DFT results

Calculations on F6HgKNa [P312] with DFT-r2SCAN (remark: without LO-TO splitting) yield a maximum zone-center phonon frequency (no LO-TO splitting) of 454 1/cm.
With HSE06+D3, we obtain for Sb2Se2Te [R-3m] (remark: without LO-TO splitting) a maximum zone-center phonon frequency (no LO-TO splitting) of 208 1/cm.
Calculations on Zn2(PO4)(OH) [P-1] with DFT-r2SCAN (remark: without LO-TO splitting) yield a maximum zone-center phonon frequency (no LO-TO splitting) of 3634 1/cm. As measured, it has a highest zone-centre phonon of 3446 cm⁻¹ (Raman spectroscopy).
With DFT-HSE06, we obtain for Ge3MoSiW [Cm] (remark: without LO-TO splitting) a maximum zone-center phonon frequency (no LO-TO splitting) of 364 1/cm.
Calculations on INiSr2 [P21/m] with PET-OMat-S (machine-learned potential) (remark: without LO-TO splitting) yield a maximum zone-center phonon frequency (no LO-TO splitting) of 189 1/cm.
With DFT-r2SCAN, we obtain for ThTa2O7 [C2/m] (remark: without LO-TO splitting) a maximum zone-center phonon frequency (no LO-TO splitting) of 822 1/cm.
Calculations on B3P2Sb [Imm2] with DFT-PBEsol (remark: without LO-TO splitting) yield a maximum zone-center phonon frequency (no LO-TO splitting) of 791 1/cm.
Calculations on In4PSb3 [Amm2] with DFT-PBEsol (remark: without LO-TO splitting) yield a maximum zone-center phonon frequency (no LO-TO splitting) of 276 1/cm.
Calculations on Ag2AlGaTe6Zn2 [P1] (pressurized to 1.5 GPa) with DFT-PBEsol (remark: without LO-TO splitting) yield a maximum zone-center phonon frequency (no LO-TO splitting) of 332 1/cm.
With DFT-PBEsol, we obtain for InB3P2As2 [Cm] (remark: without LO-TO splitting) a maximum zone-center phonon frequency (no LO-TO splitting) of 739 1/cm.
With MACE-MPA-0 (machine-learned potential), we obtain for Au8HfScZn2 [P-1] (pressurized to 1.5 GPa) (remark: without LO-TO splitting) a maximum zone-center phonon frequency (no LO-TO splitting) of 223 1/cm.
With DFT-HSE06, we obtain for AlRh2Si2 [P-3m1] (with the lattice vectors of Ni2AlSi2) (remark: without LO-TO splitting) a maximum zone-center phonon frequency (no LO-TO splitting) of 505 1/cm.